DFT results

Calculations on HfTiRu (Amm2) with r²SCAN yield an energy above hull (E_hull) of 48 meV per atom, a cohesive energy per atom of 6.31 eV per atom, an electronic density of states at the Fermi level N(EF) of 0.70 per eV per atom, a bare Sommerfeld coefficient of 4.92 mJ/(mol K²), a mass per unit volume of 10.75 g/cc and a heat of formation with spin-orbit effects included of -0.538 eV per atom.

Calculations on monoclinic BaLa5P6 (C2/m) with r2SCAN+rVV10 yield an energy above hull (E_hull) of 86 meV per atom, a cohesive energy per atom of 5.36 eV per atom, an electronic density of states at the Fermi level N(EF) of 0.65 per eV per atom, a bare Sommerfeld coefficient of 18.2 mJ/(mol K²) and a mass per unit volume of 4.91 g/cc.

Calculations on tetragonal CaSc2Pd9 (P4/mmm) with r²SCAN yield an energy above hull (E_hull) of 17 meV per atom, a cohesive energy per atom of 4.67 eV per atom, an electronic density of states at the Fermi level N(EF) of 0.67 per eV per atom, a bare Sommerfeld coefficient of 19.0 mJ/(mol K²) and a mass per unit volume of 9.31 g/cc.

With r²SCAN, we obtain for monoclinic Y8CoZn2 (C2/m) an energy above hull (E_hull) of 36 meV per atom, a cohesive energy per atom of 3.83 eV per atom, an electronic density of states at the Fermi level N(EF) of 0.51 per eV per atom, a bare Sommerfeld coefficient of 13.3 mJ/(mol K²) and a mass per unit volume of 5.10 g/cc.

Calculations on tetragonal BaNbRhAs2 (I-4m2) with r²SCAN yield an energy above hull (E_hull) of 25 meV per atom, a cohesive energy per atom of 4.86 eV per atom, an electronic density of states at the Fermi level N(EF) of 0.57 per eV per atom, a bare Sommerfeld coefficient of 6.65 mJ/(mol K²) and a mass per unit volume of 7.03 g/cc.

In experiments on SnTe (Fm-3m), the cohesive energy is 568 kJ/mol, or 2.94 eV per atom (heats of formation), the density is 6.45 g/cm³ (298 K) and the formation enthalpy is -60.67 kJ/mol (298 K, mass spectrometry of the vapour). Calculations on orthorhombic SnTe (Cmcm) with r2SCAN+rVV10 yield an energy above hull (E_hull) of 26 meV per atom, a cohesive energy per atom of 3.24 eV per atom, an electronic density of states at the Fermi level N(EF) of 0.009 per eV per atom, a bare Sommerfeld coefficient of 0.04 mJ/(mol K²), a mass per unit volume of 6.46 g/cc and a heat of formation with spin-orbit effects included of -0.244 eV per atom.

With r²SCAN, we obtain for tetragonal GaCrRhO6 (P42nm) an energy above hull (E_hull) of 86 meV per atom, a cohesive energy per atom of 4.76 eV per atom, an electronic density of states at the Fermi level N(EF) of 0.28 per eV per atom, a bare Sommerfeld coefficient of 5.85 mJ/(mol K²) and a mass per unit volume of 5.96 g/cc.

With r²SCAN, we obtain for tetragonal Ni5Pt2Cu (I4/mmm) an energy above hull (E_hull) of 96 meV per atom, a cohesive energy per atom of 4.82 eV per atom, an electronic density of states at the Fermi level N(EF) of 1.13 per eV per atom, a bare Sommerfeld coefficient of 21.36 mJ/(mol K²), a mass per unit volume of 12.95 g/cc and a heat of formation with spin-orbit effects included of -0.003 eV per atom.

Calculations on rhombohedral La2YRh9 (R-3m) with r²SCAN yield an energy above hull (E_hull) of 32 meV per atom, a cohesive energy per atom of 5.62 eV per atom, an electronic density of states at the Fermi level N(EF) of 0.99 per eV per atom, a bare Sommerfeld coefficient of 27.8 mJ/(mol K²) and a mass per unit volume of 10.06 g/cc.

With r²SCAN, we obtain for monoclinic La2Ag2Al3 (C2/m) an energy above hull (E_hull) of 61 meV per atom, a cohesive energy per atom of 3.87 eV per atom, an electronic density of states at the Fermi level N(EF) of 0.56 per eV per atom, a bare Sommerfeld coefficient of 9.17 mJ/(mol K²) and a mass per unit volume of 6.01 g/cc.

Calculations on tetragonal CaRhPtGa2 (I-4m2) with r²SCAN yield an energy above hull (E_hull) of 31 meV per atom, a cohesive energy per atom of 4.63 eV per atom, an electronic density of states at the Fermi level N(EF) of 0.37 per eV per atom, a bare Sommerfeld coefficient of 4.40 mJ/(mol K²), a mass per unit volume of 8.69 g/cc and a heat of formation with spin-orbit effects included of -0.842 eV per atom.

With r²SCAN, we obtain for Ca3Pt7Si4 (C2/m) an energy above hull (E_hull) of 43 meV per atom, a cohesive energy per atom of 5.62 eV per atom, an electronic density of states at the Fermi level N(EF) of 0.35 per eV per atom, a bare Sommerfeld coefficient of 11.6 mJ/(mol K²), a mass per unit volume of 11.18 g/cc and a heat of formation with spin-orbit effects included of -0.973 eV per atom.